DFT results

At the r²SCAN, harmonic, at constant volume level, hexagonal HoGa₂ (P6/mmm) (element: Ga) shows a harmonic heat capacity at 298 K by r2SCAN of 71.4 J/(mol K). At the r²SCAN+U+rVV10 level, rhombohedral CsV₃Br₁₂ (R3c) shows an energy above hull of 136 meV/atom, a states at Fermi level of 0.69 per eV per atom, an unenhanced Sommerfeld coefficient of 26.1 mJ/(mol K²) and a density of 2.92 g/cm³. According to r2SCAN, tetragonal Ca₂Cu₄ZnSi₃ (P4̄m2) has an energy above hull of 26 meV/atom, a cohesive energy of 3.88 eV/atom, a states at Fermi level of 0.39 per eV per atom, an unenhanced Sommerfeld coefficient of 9.2 mJ/(mol K²) and a density of 4.95 g/cm³. According to PET-OMAD-S (machine-learned potential), rhombohedral ScInTe₂ (R3̄m) has an entropy at 298.15 K of 182.56 J/(mol K). According to r²SCAN+U, rhombohedral BiNiIn₂O₆ (R3) has an isochoric heat capacity (50 K) of 36 J/(mol K), an isochoric heat capacity (100 K) of 94 J/(mol K), an isochoric heat capacity (200 K) of 172 J/(mol K), an isochoric heat capacity (298 K) of 207 J/(mol K), an isochoric heat capacity (600 K) of 237 J/(mol K) and an isochoric heat capacity (1000 K) of 245 J/(mol K). At the r2SCAN level, rhombohedral Ba₈W₃Re₂O₂₄ (R3̄m) shows an energy above hull of 48 meV/atom, a cohesive energy of 6.03 eV/atom, a states at Fermi level of 0.29 per eV per atom, an unenhanced Sommerfeld coefficient of 25.5 mJ/(mol K²), a density of 7.34 g/cm³ and a formation energy with spin-orbit coupling of -2.685 eV/atom. According to r2SCAN, tetragonal LiPt₂Al (I4/mmm) has an energy above hull of 0.0 meV/atom, a cohesive energy of 5.15 eV/atom, a states at Fermi level of 0.17 per eV per atom, an unenhanced Sommerfeld coefficient of 1.56 mJ/(mol K²), a density of 13.2 g/cm³ and a formation energy with spin-orbit coupling of -0.981 eV/atom. According to r²SCAN+rVV10, triclinic ZnGa₂Te₃S (P1) has an isochoric heat capacity (50 K) of 65.8 J/(mol K), an isochoric heat capacity (100 K) of 118.3 J/(mol K), an isochoric heat capacity (200 K) of 155.4 J/(mol K), an isochoric heat capacity (298 K) of 165.2 J/(mol K), an isochoric heat capacity (600 K) of 172.2 J/(mol K) and an isochoric heat capacity (1000 K) of 173.6 J/(mol K). According to r2SCAN, hexagonal MnCu₆Zn (P6̄m2) has an energy above hull of 30 meV/atom, a cohesive energy of 3.54 eV/atom, a states at Fermi level of 0.29 per eV per atom, an unenhanced Sommerfeld coefficient of 5.44 mJ/(mol K²) and a density of 8.58 g/cm³. At the r²SCAN+U level, scheelite-type UGeO₄ shows a vibrational entropy (50 K) of 8.4 J/(mol K), a vibrational entropy (100 K) of 30.0 J/(mol K), a vibrational entropy (200 K) of 78.0 J/(mol K), a vibrational entropy (298 K) of 119.4 J/(mol K), a vibrational entropy (600 K) of 208.2 J/(mol K) and a vibrational entropy (1000 K) of 280.8 J/(mol K). According to r²SCAN+rVV10, monoclinic Rb₃Y₂ThS₆ (C2/m) has an energy above hull of 26 meV/atom, a cohesive energy of 5.09 eV/atom, a states at Fermi level of 0.36 per eV per atom, an unenhanced Sommerfeld coefficient of 10.1 mJ/(mol K²), a density of 4.34 g/cm³ and a formation energy with spin-orbit coupling of -2.090 eV/atom. Measurements on LaCoGe3 (I4mm) find a Sommerfeld coefficient of 4.4 mJ/(mol K²). According to r2SCAN, orthorhombic LaCoGe₃ (Cmmm) has an energy above hull of 67 meV/atom, a cohesive energy of 4.56 eV/atom, a states at Fermi level of 0.47 per eV per atom, an unenhanced Sommerfeld coefficient of 5.55 mJ/(mol K²) and a density of 7.11 g/cm³. According to PBEsol+DMFT, tetragonal BaNbAuAs₂ (I4̄m2) (on the lattice of BaNbNiAs2) has an electronic heat capacity coefficient γ of 13.440 mJ/(mol K²). At the r²SCAN+rVV10 level, monoclinic SnIrS₄ (C2/m) shows an energy above hull of 92 meV/atom, a cohesive energy of 4.33 eV/atom, a states at Fermi level of 0.80 per eV per atom, an unenhanced Sommerfeld coefficient of 11.34 mJ/(mol K²), a density of 5.97 g/cm³ and a formation energy with spin-orbit coupling of -0.437 eV/atom. According to r2SCAN, orthorhombic YPt₂Si₂ (Fmmm) has an energy above hull of 64 meV/atom, a cohesive energy of 6.07 eV/atom, a states at Fermi level of 0.38 per eV per atom, an unenhanced Sommerfeld coefficient of 4.50 mJ/(mol K²), a density of 10.37 g/cm³ and a formation energy with spin-orbit coupling of -1.086 eV/atom. According to r2SCAN, tetragonal Ag₂ZrIn (P4mm) has an energy above hull of 99 meV/atom, a cohesive energy of 3.58 eV/atom, a states at Fermi level of 0.58 per eV per atom, an unenhanced Sommerfeld coefficient of 5.48 mJ/(mol K²) and a density of 8.90 g/cm³. According to PET-OMat, harmonic, on a structure that the potential relaxed and DFT didn't, PtHfIrO6 (Pmn21) has a ratio of the lowest phonon gap's upper edge to its lower (1 if there is no gap) by a learned potential of 1, a zero-point energy by a learned potential of 70.3 meV per atom and a vibrational entropy at 298 K by a learned potential of 167.4 J/(mol K). According to r²SCAN+rVV10, rhombohedral K₄Pu₃ZrTe₈ (R3̄m) has an energy above hull of 5 meV/atom, a cohesive energy of 3.93 eV/atom, a states at Fermi level of 0.59 per eV per atom, an unenhanced Sommerfeld coefficient of 22.2 mJ/(mol K²), a density of 5.86 g/cm³ and a formation energy with spin-orbit coupling of -1.355 eV/atom. At the r²SCAN+U level, rhombohedral MnSnF₆ (R3̄) shows a vibrational entropy (50 K) of 20.0 J/(mol K), a vibrational entropy (100 K) of 64.0 J/(mol K), a vibrational entropy (200 K) of 145.6 J/(mol K), a vibrational entropy (298 K) of 208.0 J/(mol K), a vibrational entropy (600 K) of 334.4 J/(mol K) and a vibrational entropy (1000 K) of 433.6 J/(mol K). At the r2SCAN level, HfTiO4 (P2/c) shows a lowest optical phonon at the zone centre (negative if imaginary) of 111.5 cm⁻¹, a mean linear thermal expansion coefficient at 300 K of 2.679 10⁻⁶/K, a mean Grüneisen parameter at 300 K of 0.636, a heat capacity at constant pressure at 300 K of 112.02 J/(mol K) and an entropy at 298.15 K of 109.20 J/(mol K). According to r2SCAN, orthorhombic TaGa₃ (Imm2) has an energy above hull of 102 meV/atom, a cohesive energy of 4.22 eV/atom, a states at Fermi level of 0.40 per eV per atom, an unenhanced Sommerfeld coefficient of 3.76 mJ/(mol K²), a density of 9.99 g/cm³ and a formation energy with spin-orbit coupling of -0.105 eV/atom. According to r²SCAN+rVV10, UHf3Se8 (C2/m) has an energy above hull of 43 meV/atom, a cohesive energy of 5.47 eV/atom, a states at Fermi level of 0.26 per eV per atom, an unenhanced Sommerfeld coefficient of 7.2 mJ/(mol K²), a density of 7.18 g/cm³ and a formation energy with spin-orbit coupling of -1.497 eV/atom. According to PBEsol+DMFT, V2GaN (R-3m) has an electronic heat capacity coefficient γ of 11.252 mJ/(mol K²). According to r2SCAN, YUPt6 (P4/mmm) has an energy above hull of 0.0 meV/atom, a cohesive energy of 6.45 eV/atom, a states at Fermi level of 0.62 per eV per atom, an unenhanced Sommerfeld coefficient of 11.68 mJ/(mol K²), a density of 17.78 g/cm³ and a formation energy with spin-orbit coupling of -0.970 eV/atom. According to PBEsol+DMFT at 600 K with a fixed double counting, orthorhombic Y₃NiSn₂ (Pnma) has a magnetic ions' share of the states at the poorer edge of the gap by DMFT, taken as 0 if there is no gap or a wide band sets it of 0.00 % and an electronic heat capacity coefficient by DMFT of 9.48 mJ/(mol K²). According to r2SCAN, hexagonal Y₃Ru₄Al₁₂ (P6₃/mmc) has an energy above hull of 0.0 meV/atom, a cohesive energy of 4.96 eV/atom, a states at Fermi level of 0.39 per eV per atom, an unenhanced Sommerfeld coefficient of 17.5 mJ/(mol K²) and a density of 5.21 g/cm³. According to r2SCAN, VNi2Rh (Pmmn) has an energy above hull of 6 meV/atom, a cohesive energy of 5.14 eV/atom, a states at Fermi level of 0.55 per eV per atom, an unenhanced Sommerfeld coefficient of 5.16 mJ/(mol K²) and a density of 9.58 g/cm³. At the PBEsol+DMFT level, rutile NbO₂ (P4₂/mnm) shows an electronic heat capacity coefficient γ of 4.200 mJ/(mol K²). According to r2SCAN, rhombohedral ScHfP₂ (R3̄m) has an energy above hull of 7 meV/atom, a cohesive energy of 5.87 eV/atom, a states at Fermi level of 0.35 per eV per atom, an unenhanced Sommerfeld coefficient of 3.32 mJ/(mol K²), a density of 6.50 g/cm³ and a formation energy with spin-orbit coupling of -1.574 eV/atom. At the r2SCAN level, rhombohedral HfTeH₂ (R3m) shows an entropy at 298.15 K of 79.84 J/(mol K). At the r2SCAN level, beta-NaFeO2-type LiGaS₂ shows a vibrational entropy (50 K) of 8.4 J/(mol K), a vibrational entropy (100 K) of 28.4 J/(mol K), a vibrational entropy (200 K) of 68.8 J/(mol K), a vibrational entropy (298 K) of 100.8 J/(mol K), a vibrational entropy (600 K) of 165.2 J/(mol K) and a vibrational entropy (1000 K) of 215.2 J/(mol K). At the r2SCAN level, cubic Hf₃InB (Pm3̄m) shows an energy above hull of 18 meV/atom, a cohesive energy of 5.98 eV/atom, a states at Fermi level of 0.46 per eV per atom, an unenhanced Sommerfeld coefficient of 5.40 mJ/(mol K²), a density of 11.39 g/cm³ and a formation energy with spin-orbit coupling of -0.454 eV/atom.